DFT results

Q: What does r2SCAN give for CaGeRh2Si (space group P4/nmm)?
A: The energy above the ground-state hull is 73 meV atom⁻¹, the crystal binding energy relative to isolated atoms is 5.19 eV per atom, the density of states at the Fermi level is 0.40 per eV per atom, the unrenormalized Sommerfeld coefficient γ0 is 4.70 mJ/(mol K²) and the theoretical density is 6.72 g/cc.

Q: What does r2SCAN give for Co12Hf2Si7 (space group P-6)?
A: The energy above the ground-state hull is 18 meV atom⁻¹, the crystal binding energy relative to isolated atoms is 5.34 eV per atom, the density of states at the Fermi level is 0.54 per eV per atom, the unrenormalized Sommerfeld coefficient γ0 is 26.9 mJ/(mol K²), the theoretical density is 8.45 g/cc and the formation energy per atom including spin-orbit coupling is -0.474 eV per atom.

Task: estimate the r2SCAN result for AgTa2Zn (space group Cmm2).
Answer: energy above the ground-state hull 126 meV atom⁻¹, crystal binding energy relative to isolated atoms 5.01 eV per atom, density of states at the Fermi level 0.58 per eV per atom, unrenormalized Sommerfeld coefficient γ0 5.48 mJ/(mol K²), theoretical density 13.22 g/cc and formation energy per atom including spin-orbit coupling 0.050 eV per atom

Q: What does r2SCAN give for Mg2Ru5GeSi2 (space group P4/mbm)?
A: The energy above the ground-state hull is 53 meV atom⁻¹, the crystal binding energy relative to isolated atoms is 5.19 eV per atom, the density of states at the Fermi level is 0.45 per eV per atom, the unrenormalized Sommerfeld coefficient γ0 is 10.7 mJ/(mol K²) and the theoretical density is 7.83 g/cc.

Q: What does PBEsol give for MgCu2Cd (space group Fm-3m)?
A: The minimum optical phonon frequency ω_min at the Γ point (imaginary modes negative) is 113.3 cm-1, the directionally averaged linear coefficient of thermal expansion (CTE) at 300 K is 20.40 10⁻⁶/K, the mode-averaged Grüneisen parameter at T = 300 K is 2.192, the constant-pressure heat capacity (Cp) at 300 K is 99.44 J/(mol K) and the standard entropy at 298.15 K is 151.20 J/(mol K).

Q: What does r2SCAN give for Ag4Al3Ca2 (space group Cmce)?
A: The energy above the ground-state hull is 38 meV atom⁻¹, the crystal binding energy relative to isolated atoms is 3.20 eV per atom, the density of states at the Fermi level is 0.36 per eV per atom, the unrenormalized Sommerfeld coefficient γ0 is 7.56 mJ/(mol K²) and the theoretical density is 5.43 g/cc.

Task: estimate the PBEsol+DMFT result for Co5Ga6Mn (space group Cmmm).
Answer: Sommerfeld coefficient γ 30.30 mJ/(mol K²)

Q: What does r2SCAN give for eta-carbide-type Fe3NW3?
A: The energy above the ground-state hull is 92 meV atom⁻¹, the crystal binding energy relative to isolated atoms is 6.14 eV per atom, the density of states at the Fermi level is 0.75 per eV per atom, the unrenormalized Sommerfeld coefficient γ0 is 12.32 mJ/(mol K²), the theoretical density is 14.13 g/cc and the formation energy per atom including spin-orbit coupling is -0.031 eV per atom.

Q: What does r2SCAN+rVV10 give for AgCuSe4Sn2 (space group Fmm2)?
A: The energy above the ground-state hull is 103 meV atom⁻¹, the crystal binding energy relative to isolated atoms is 3.40 eV per atom, the density of states at the Fermi level is 0.19 per eV per atom, the unrenormalized Sommerfeld coefficient γ0 is 3.52 mJ/(mol K²), the theoretical density is 5.96 g/cc and the formation energy per atom including spin-orbit coupling is -0.262 eV per atom.

Q: What does r2SCAN give for PSTi2 (space group R3m)?
A: The energy above the ground-state hull is 120 meV atom⁻¹, the crystal binding energy relative to isolated atoms is 5.29 eV per atom, the density of states at the Fermi level is 0.73 per eV per atom, the unrenormalized Sommerfeld coefficient γ0 is 6.84 mJ/(mol K²) and the theoretical density is 4.27 g/cc.

Q: What does PBEsol, harmonic, at constant volume give for NaCl-type hafnium(IV) carbide (HfC)?
A: The constant-volume heat capacity at 298 K (PBEsol, harmonic approximation) is 37.4 J/(mol K).
In the lab, it shows a heat capacity of 36.2 J/(mol K) (ceramic).

Task: estimate the r2SCAN result for Co2La2Zn (space group C2/c).
Answer: energy above the ground-state hull 120 meV atom⁻¹, crystal binding energy relative to isolated atoms 3.80 eV per atom, density of states at the Fermi level 0.58 per eV per atom, unrenormalized Sommerfeld coefficient γ0 6.85 mJ/(mol K²) and theoretical density 7.54 g/cc

Task: estimate the r2SCAN+rVV10, harmonic result for Br7I3Li2O8W4 (space group P-1).
Answer: r2SCAN ratio of the top to the bottom of the first phonon gap (1 if gapless) 1.24, zero-point energy EZP from r2SCAN phonons 45.7 meV atom⁻¹ and S_vib(298 K, r2SCAN) 792 J/(mol K)

Task: estimate the r2SCAN, harmonic, at constant volume result for Hf4N5 (space group I4/m).
Answer: r2SCAN harmonic phonon heat capacity at 298 K 173.7 J/(mol K)

Q: What does PBEsol+DMFT give for CCrGaV (space group P-3m1)?
A: The Sommerfeld coefficient γ is 6.348 mJ/(mol K²).

Task: estimate the PBEsol+DMFT result for marcasite-type nickel diselenide (NiSe2) (space group Pnnm).
Answer: Sommerfeld coefficient γ 5.196 mJ/(mol K²)
In the lab, NiSe2 (Pa-3) shows a Sommerfeld coefficient of 8.49 mJ/(mol K²) (by heat capacity).